First-principles data

formula; symmetry; case; method; result; measured
Sr2Fe2Si2C; C2/m; -; r2SCAN; (ρλ)_max (worst transport axis) 62.1 ×10⁻¹⁶ Ω m²; -
MnSiO3; Pbcn; (010) surface, ending in MnO2 over Mn; r2SCAN+U; magnetization integrated within the sphere around each topmost Mn atom 3.88 μB; -
beryllium telluride; F4̄3m, cubic; -; mBEEF; "calculated widest band gap in the vicinity of the Fermi level 2.605 eV; calculated gap between the highest occupied and lowest unoccupied levels 2.605 eV"; band gap = 2.7 eV (zincblende)
SrMg₂AuZn; I4mm, tetragonal; -; r2SCAN; "reflectance at a wavelength of 450 nm 71 %; reflectance at a wavelength of 550 nm 71 %; reflectance at a wavelength of 633 nm 74 %; reflectance at a wavelength of 650 nm 75 %"; -